crystal; space group; case; method; remark; result; experiment
MoO₆Sr₂Y; C2/m; -; r2SCAN+U; -; avg. spin mag. moment per Mo (own + induced) 1 μB; -
La₃SSe₂; Immm; -; r2SCAN; -; electronic density of states near the Fermi level (within about 0.2 eV) 0.583 states/eV per atom; -
orthorhombic perovskite GaO₃Y; -; N replacing O, 8d site (0.2, 0.55, 0.7); r2SCAN with HSE06 band edges; -; "N_unpaired (q = +3) 0.00; N_unpaired (q = +2) 1; N_unpaired (q = 0) 1; N_unpaired (q = -1) 0.00"; -
FGaO₆P₂; C2/c; -; r2SCAN; -; "O 2p orbital occupancy per atom 5.0; centroid of the occupied O 2p PDOS (E_VBM = 0) -3.03 eV; F 2p orbital occupancy per atom 5.6; centroid of the occupied F 2p PDOS (E_VBM = 0) -1.15 eV"; -
MnIn2O4; Fd-3m; at 600 K; r2SCAN+U; -; "cubic force at classical thermal amplitudes (% of harmonic) 25; four-phonon percentage of the total scattering rate of heat-carrying phonons 10; 100 × κC/(κP + κC) 5"; -
NiRu3P2; Pmc21; -; r2SCAN; -; "average net Bader charge per Ni atom 0.28 e; average net Bader charge per Ru atom 0.04 e; average net Bader charge per P atom -0.20 e"; -
S₄Se₆Si₅; I4̄; -; r2SCAN; -; compression modulus 11 GPa; -
Al₂Cu₅V; Pmmm; neutral Al-on-Cu antisite (next to 4 Al, 2 Cu and 2 V), 32-atom supercell; PBEsol; -; "electronic density of states near the Fermi level (within about 0.4 eV) 0.471 states/eV per atom; total spin magnetic moment of the cell 0.000 μB; maximum site-projected spin moment 0.722 μB"; -
NbRuRhCu; Pmmm; -; HSEsol; -; "electronic density of states near the Fermi level (within about 0.2 eV) 0.652 states/eV per atom; average Fermi velocity 3.823 10⁵ m/s"; -
B₂NiPt₃; C2/m; -; r2SCAN; -; "real relative permittivity (n² − k²) at 633 nm -4.3; imaginary part of the relative permittivity at 633 nm 17"; -
silver isocyanate; P2₁/m; -; r2SCAN+rVV10; -; "band gap pressure coefficient 14.2 meV/GPa; calculated band gap volume deformation potential -0.34 eV; calculated V(∂Eg^dir/∂V) 0.45 eV; inverse volume compressibility 24.4 GPa"; -
a-Zr₀.₅₄Si₀.₃₅Hf₀.₁₁O₂; -; -; r2SCAN+rVV10; "a learned potential made the glass; this method failed its lab check; its conductivities tend to be low"; "kAF (T = 100 K) 0.412 W/(m K); kAF (T = 150 K) 0.574 W/(m K); kAF (T = 200 K) 0.689 W/(m K); kAF (T = 250 K) 0.772 W/(m K); kAF (T = 400 K) 0.909 W/(m K); kAF (T = 500 K) 0.955 W/(m K)"; -
HgSe₄TeZn₄; Imm2; -; HSE06; -; lowest zone-center optical phonon frequency (negative if imaginary) 29.94 1/cm; -
Cu₃FrSSe; P3m1; -; r2SCAN+rVV10; -; "nearest-neighbour Cu–S distance 2.16 Å; nearest-neighbour Cu–Se distance 2.28 Å; nearest-neighbour Fr–S distance 3.55 Å"; -
BaGaSn; P-6m2; -; r2SCAN; -; "Ba 5d projected DOS at the Fermi level (states/eV per Ba atom) 0.65; Ga 4s projected DOS at the Fermi level (states/eV per Ga atom) 0.058; Ga 4p projected DOS at the Fermi level (states/eV per Ga atom) 0.34; Sn 5s projected DOS at the Fermi level (states/eV per Sn atom) 0.040; Sn 5p projected DOS at the Fermi level (states/eV per Sn atom) 0.20"; -
FeRh6Ga5; Cmmm; -; r2SCAN; -; "zz component of the Fe electric-field-gradient tensor in its principal axis system 0.67 ×10²¹ V/m²; Fe-site field-gradient asymmetry parameter 0.79"; -
Zr6Co4AgAu; I4/mmm; +0.5% uniaxial strain along [001]; HSE06; -; calculated band gap 0.00 eV; -
Ge₇Ir₂La₃; Cmmm; -; r2SCAN; -; electronic density of states at the Fermi level N(EF) 0.51 per eV per atom; -
Ag₃Br₃Cl₂; Cm; -; r2SCAN+rVV10; -; electronic density of states at the Fermi level N(EF) 0.17 per eV per atom; -
phospham; P2₁2₁2₁; (010) face, top layer H, then N and N; r2SCAN; -; "ESS − EV (filled surface states) 1.04 eV; lowest empty surface level below the bottom of the conduction band 1.06 eV; half the trace of the surface stress tensor (tensile positive) -0.4 N/m"; -
1L-molybdenum ditelluride/1L-PtSeTe; -; -; HSE06 with r2SCAN's spin-orbit shift; -; "calculated bandgap of PtSeTe 1.131 eV; calculated bandgap of MoTe₂ 1.367 eV"; -
AlLu₂N₅W; P2₁/c; spin polarisation off; r2SCAN; -; formation energy -1.38 eV atom⁻¹; -
Ag₂AuLa₃; P4/mmm; -; r2SCAN; -; "La 5d orbital occupancy per atom 2.2; La 5d-band center vs. EF (occupied states) -1.95 eV; La 4f orbital occupancy per atom 0.2; La 4f-band center vs. EF (occupied states) -1.70 eV; Ag 4d orbital occupancy per atom 9.7; Ag 4d-band center vs. EF (occupied states) -5.04 eV"; -
La₃O₇Sb; Cmcm; p-type conduction; r2SCAN+SOC; -; "Seebeck coefficient at 300 K and a carrier concentration of 1e+18 cm⁻³ 611 μV K⁻¹; Seebeck coefficient at 300 K and a carrier concentration of 1e+19 cm⁻³ 413 μV K⁻¹; Seebeck coefficient at 300 K and a carrier concentration of 1e+20 cm⁻³ 222 μV K⁻¹; Seebeck coefficient at 300 K and a carrier concentration of 1e+21 cm⁻³ 78 μV K⁻¹"; -
Na2SrMnBr8; P2/m; -; r2SCAN+U+rVV10; -; "effective mass of electrons in the layer plane 9.4 m_e; density of states effective mass for electrons 4.8 m_e; electron effective density of states (Nc) at 300 K 2.6e+20 cm^-3; energy offset of the next same-spin conduction band 0.24 eV; energy separation to the opposite-spin conduction band minimum 2.49 eV; hole eff. mass 1.0 m_e"; -
CdCsNdTe₃; Cmcm; -; r2SCAN; -; mean atomic volume 39.9 Å³/atom; volume 38.20 Å³/atom (293 K, diffraction)
NiO₂Zn; R3̄m; -; r2SCAN+U; -; net magnetic moment μ 0.00 μB per atom; -
AcO₃Tl; P2₁/m; -; r2SCAN; -; C46 -7.6 GPa; -
Hf6Fe5Cu; Immm; -; r2SCAN; -; mean atomic volume 15.7 Å³/atom; -
AgBiPdSe₃; P2₁2₁2₁; -; r2SCAN+rVV10 shifted to the HSE06 gap; -; "refractive index n (λ → ∞) 4.11; clamped-ion dielectric permittivity ε(∞) 16.9; n at 589 nm 4.29; long-wavelength birefringence 0.476; birefringence (λ = 589 nm) 1.058; energy at which direct absorption first reaches 1 per micrometre 1.27 eV"; -
Al₅FeRu₆; Immm; -; r2SCAN; -; "C44 147 GPa; C55 101 GPa; C66 145 GPa"; -
Ba₂BiLuO₆; R3̄; -; r2SCAN shifted to the HSE06 gap; -; "refractive index n (λ → ∞) 2.07; clamped-ion dielectric permittivity ε(∞) 4.28; n at 589 nm 2.13; long-wavelength birefringence 0.011; birefringence (λ = 589 nm) 0.011; reciprocal dispersive power 20"; -